Formula & Space group & Case & Method & Remark & Result & expt. \\
\hline
Ag5SbS4 & Cc, No. 9 & - & HSEsol & - & computed direct band gap 1.54 eV; density 6.40 g cm⁻³; signed distance to the hull of all other phases (positive above) 3 meV atom⁻¹ & Ag5SbS4 (stephanite, Cmc21): band gap = 1.62 eV (powder, diffuse reflectance spectroscopy), density = 6.2 g/cm³ \\
Ga2SeS & R3m, No. 160 & point defect H_i & r2SCAN+rVV10, against HSE06's band edges & - & donor transition level below the conduction band minimum 1.30 eV; acceptor ionization energy 0.87 eV; min(E_T − E_V, E_C − E_T) for the deepest defect level 0.87 eV; formation energy of interstitial H⁺ with the Fermi level at the valence band maximum 1.03 eV & - \\
Ti2MnCoPt2Al2 & P-4m2, No. 115 & - & r2SCAN meta-GGA & - & electric field gradient V_zz at Al -0.37 ×10²¹ V/m²; asymmetry parameter η of the Al EFG tensor 0.66; magnitude of the Al quadrupole coupling constant 1.32 MHz; highest Al NQR frequency 0.371 MHz & - \\
WMoSeS3 & P3m1 & - & r2SCAN+rVV10 shifted to the HSE06 gap & - & computed energy difference ΔE (absorption onset minus band gap) 0.87 eV; photon energy at which the direct absorption coefficient reaches 10 μm⁻¹ 2.19 eV; ideal solar conversion efficiency of a 0.5 micron thick PV cell without phonon-assisted absorption 12.1 % & - \\
Ba2CrTaS6 & R-3m, No. 166 & - & r2SCAN meta-GGA & - & closest Cr–S contact distance 2.40 Å; closest Ta–S contact distance 2.42 Å; closest Ba–S contact distance 3.36 Å & - \\
TlIn5Zr2(BO3)8 & R-3, No. 148 & - & r2SCAN meta-GGA & - & computed E_g 3.10 eV & - \\
MoAl2 & I4/mmm, No. 139 & with the lattice vectors of CoAl2 & EAM (force field) & doubtful: it relaxed to a cell whose proportions differ from the given one's by over 8% & C11 139.3 GPa; C12 142.8 GPa; C13 124.5 GPa; C33 236.4 GPa; C44 44.90 GPa & - \\
Cs4IrO4 & C2/m, No. 12 & - & HSE06 hybrid DFT & - & computed E_g 2.26 eV & - \\